formula  symmetry  functional  bulk elastic modulus [GPa]  expt.
Cu2Ti3O8  C2/m  r²SCAN  142  -
huanzalaite (MgWO4)  -  r²SCAN+U  151  bulk modulus 160 GPa (wolframite, powder, high-pressure x-ray diffraction)
C5H4CuN2O4  P21/c, No. 14  r²SCAN+rVV10  28  -
CuCrO2  R-3m  r²SCAN  173  bulk modulus 156.7 GPa (powder, high-pressure X-ray diffraction)